- AgInSn (space group R3m): PBE D(E) averaged from about 0.2 eV below to about 0.2 eV above E$_{F}$ 0.440 states/eV per atom, mean Fermi speed 10.30 10⁵ m/s
- TiWIrCu (space group P4mm): r²SCAN+SOC D(E) averaged from about 0.2 eV below to about 0.2 eV above E$_{F}$ 0.667 states/eV per atom, mean Fermi speed 2.643 10⁵ m/s
- ReTa (space group P4/nmm): PBE D(E) averaged from about 0.2 eV below to about 0.2 eV above E$_{F}$ 0.648 states/eV per atom, mean Fermi speed 3.868 10⁵ m/s
- AlB2-type vanadium diboride (space group P6/mmm), pressure: 5 GPa: LDA D(E) averaged from about 0.2 eV below to about 0.2 eV above E$_{F}$ 0.375 states/eV per atom, mean Fermi speed 5.262 10⁵ m/s
- CuO (space group P42/mmc): WC D(E) averaged from about 0.2 eV below to about 0.2 eV above E$_{F}$ 0.544 states/eV per atom, mean Fermi speed 3.021 10⁵ m/s
- Hf$_{2}$Ge (space group I4/mcm), pressure: 6 GPa: PBE D(E) averaged from about 0.2 eV below to about 0.2 eV above E$_{F}$ 0.378 states/eV per atom
- rock-salt zirconium carbide (space group Fm-3m), pressure: 3 GPa: PBEsol D(E) averaged from about 0.2 eV below to about 0.2 eV above E$_{F}$ 0.152 states/eV per atom, mean Fermi speed 5.642 10⁵ m/s, Hill shear modulus 176.4 GPa, Hill-averaged Young's modulus 428.1 GPa, C$_{11}$ 525.9 GPa, C$_{12}$ 110.1 GPa; vs observed: ZrC (Fm-3m) at ambient pressure: shear modulus = 162 GPa, C11 = 472 GPa (single crystal, 298 K, carbon-deficient, ZrC0.89 to ZrC0.94), C12 = 98.7 GPa (single crystal, 298 K, carbon-deficient, ZrC0.89 to ZrC0.94); ZrC (cubic, Fm-3m) at ambient pressure: Young's modulus = 410 GPa
- indium monotelluride-II, pressure: 1.5 GPa: LDA D(E) averaged from about 0.2 eV below to about 0.2 eV above E$_{F}$ 0.425 states/eV per atom, mean Fermi speed 10.86 10⁵ m/s
- HfTiSe2Te2 (space group Pm), sheet, 1 layer: LDA D(E) averaged from about 0.2 eV below to about 0.2 eV above E$_{F}$ 0.315 states/eV per atom